Calculated properties

Mn3ReO8 (P-3m1) / DFT-r2SCAN / volume per atom: 10.3 Å³ per atom
BaCuMg2S4 (Cmcm) / DFT-r2SCAN / Cu quadrupolar coupling magnitude: 17.6 MHz / highest Cu NQR frequency: 9.64 MHz / Mg-site Vzz: 0.60 ×10²¹ V/m² / Mg-site field-gradient asymmetry parameter: 0.17 / Mg quadrupolar coupling magnitude: 2.91 MHz / highest Mg NQR frequency: 0.868 MHz
ThLa₃N₄ (Pm3̄m) / DFT-r2SCAN / shear elastic modulus: 78 GPa / elastic modulus (E): 198 GPa
Li4RhH5 (I4/mmm) / DFT-r2SCAN / plasma frequency: 4.27 eV / Fermi-surface rms average of vF: 6.49 ×10⁵ m/s / interconnect figure of merit ρλ: 18.2 ×10⁻¹⁶ Ω m² / lowest plasma frequency ωp: 3.96 eV / highest plasma frequency ωp in any direction: 4.83 eV / product of resistivity and electron mean free path along the most favourable axis: 15.9 ×10⁻¹⁶ Ω m²
Pd₂Ti₃Hf (P4mm) / DFT-r2SCAN / maximum ρλ over the transport axes: 17.5 ×10⁻¹⁶ Ω m²
Mg4Rh2GaSi (P-6m2) / DFT-r2SCAN / unscreened free-electron (Drude) plasma energy: 5.47 eV / minimum principal-axis bare plasma energy ħω_p,min: 2.22 eV / lowest plasmon energy ħω_pl: 14.61 eV / LSPR quality factor −ε′/ε″ (λ = 633 nm): 0.03 / absorptance averaged over the solar spectrum in the opaque limit: 42 % / light transmittance τv of a 10 nm layer: 31 %
amorphous Al₂HfO₅, Cd substituting for Hf (CdHf), site average / DFT-HSE06 (remark: this method missed its lab check; a learned potential made the glass; only 2 of 6 sites gave a value) / vertical charge transition level above the VBM, charge -1 to 0: 0.06 eV / -1 → 0 charge transition level below the conduction band bottom, atoms fixed in the relaxed structure of charge state -1: 5.75 eV
CeNa₈Si₆O₁₈ (R3̄m) / DFT-r2SCAN / electron DOS mass mde: 32 m_0 / 300 K effective density of conduction-band states NC: 4.5e+21 cm^-3 / gap to the next-higher conduction band: 0.26 eV / hole mass: 7.5 m_0 / valence-band density-of-states effective mass: 13 m_0 / valence-band effective DOS at 300 K: 1.2e+21 cm^-3
Fe₂SiS₄ (iron silicon sulfide) (Pnma) / r2SCAN and HSE06 / ε(0): 11.1
MgBa₂Ge₂O₇ (P4̄2₁m), F substituting for O (FO), Wyckoff 4e, fractional coordinates (0.36, 0.86, 0.73), defect formation energy minimized over allowed chemical potentials / r2SCAN with HSE06 band edges / E_f(q = +1, EF = E_VBM): -2.23 eV / E_f(q = 0, EF = E_VBM): 1.84 eV / E_f(q = -1, EF = E_VBM): 5.55 eV
karrooite (magnesium dititanate) (Cmcm), hole carriers / r2SCAN+SOC / Seebeck coefficient (1e+18 cm⁻³ doping, 900 K): 869 uV/K / Seebeck coefficient (1e+19 cm⁻³ doping, 900 K): 671 uV/K / Seebeck coefficient (1e+20 cm⁻³ doping, 900 K): 473 uV/K / Seebeck coefficient (1e+21 cm⁻³ doping, 900 K): 276 uV/K
Cs2PtIClBr2 (Pm) / DFT-HSE06 / volume per atom: 44.1 Å³ per atom
zinc-blende boron antimonide / vdW-DF2 / E_f: 0.45 eV per atom
AlPtSi(331) (F4̄3m) / DFT-r2SCAN / surface formation energy: 1.48 J m-2
Hg₂CuBS₄ (I4̄) / DFT-r2SCAN / ion-clamped dielectric constant: 10.1 / ionic contribution to the dielectric constant: 8.95 / RI: 3.17 / birefringence: 0.311 / normal-incidence reflectance below the band gap: 0.271 / clamped-ion polarisability: 27.6 Å³ per formula unit
BiCd(BF4)F6 (P21/c) / r2SCAN shifted to the HSE06 gap / direct absorption onset at α = 1 μm⁻¹: 5.02 eV / calculated absorption onset relative to the band gap: 0.34 eV / direct absorption onset at α = 10 μm⁻¹: 5.42 eV / linear absorption coefficient (direct transitions, 589 nm): 0.00 per μm / ideal solar cell efficiency η (thickness L = 0.5 μm, direct absorption): 0.0 %
Ga₂BiS₄ (P4/nnc) / DD-r2SCANH with spin-orbit coupling / calculated band-gap energy: 2.76 eV
GdKCs₂F₆ (I4/m) / r2SCAN shifted to the HSE06 gap / static refractive index n(0): 1.47 / ion-clamped dielectric constant: 2.16 / real part of the complex refractive index at 589 nm: 1.48 / long-wavelength Δn: 0.001 / Δn(589 nm): 0.001 / Abbe coefficient: 92
Al4SbAs3 (P-43m), As and Sb on each other's sites, charge: 0 / r2SCAN+rVV10 / formation energy of a pair of neighbouring anti-site defects: -0.17 eV
Zn4(P2S6)3 (C2/m) / r2SCAN+SOC / equilibrium electron-hole pair density of the undoped crystal at 900 K: 1.9e+15 cm^-3
KNbO₃ (potassium niobate) (P4mm), -3% strain applied along the [001] axis / DFT-HSE06 (remark: doubtful: two programs disagree under PBEsol) / softest optical mode frequency at q = 0 (negative if unstable): -187.8 cm⁻¹
UO3 (Pm-3m) / DFT-HSE06 / bulk modulus K at the HSE06 level: 179 GPa / shear modulus (HSE06): 73 GPa / HSE06 Young's modulus: 192 GPa
Zr₅Ge₄ (P4₁2₁2), at a temperature of 300 K / DFT-r2SCAN / frequency at which the normalised accumulated lattice thermal conductivity for 100 nm crystallites reaches 50%: 68 cm⁻¹ / frequency at which the normalised accumulated lattice thermal conductivity for 100 nm crystallites reaches 90%: 175 cm⁻¹
BaTi₄O₉ (barium tetratitanate) (Pmmn) / DFT (LDA) / ε(0): 49.6; vs experimental value: static permittivity 40 (ceramic, at 4 GHz)
Ir₅Re (Cmmm), (001) plane strained biaxially by +3% / DFT-HSE06 / softest optical mode frequency at q = 0 (negative if unstable): 11.25 cm⁻¹
C40 molybdenum disilicide, at a temperature of 600 K / DFT-r2SCAN / cutoff frequency for 50% of the phonon heat transport: 132 cm⁻¹ / cutoff frequency for 90% of the phonon heat transport: 291 cm⁻¹
SnMgP₂ (I4̄2d), +3.6% strain applied along the [110] axis / DFT-PBEsol (remark: doubtful) / ε(0): 12.3
Sn2As2Te5 (P-3m1), -2% biaxial strain in the (0001) plane / revPBE0 (remark: doubtful) / calculated band-gap energy: 0.81 eV
ZnPdMg₆ (I4/mmm) / DFT-r2SCAN / ε2^inter(3 eV): 4.6 / ε2^inter(5 eV): 2.0
Cr2GeVSe6 (R3) / DFT-r2SCAN / distance between the nearest chromium and selenium atoms: 2.51 Å / distance between the nearest vanadium and selenium atoms: 2.54 Å / distance between the nearest germanium and selenium atoms: 2.61 Å
monoclinic chromium(III) chloride / HSEsol / lattice parameter a: 5.944 Å / cell parameter along the b axis: 10.294 Å / cell parameter along the c axis: 6.514 Å / ∠(a, c): 106.91 °; vs experimental value: a = 5.96, b = 10.319, c = 6.116 Å (monoclinic, powder, 293 K, neutron diffraction, on the paper's own axes)
PdCs₂I₂Cl₂ (Cmmm) / r2SCAN+rVV10 / splitting of the top two valence bands: 0.29 eV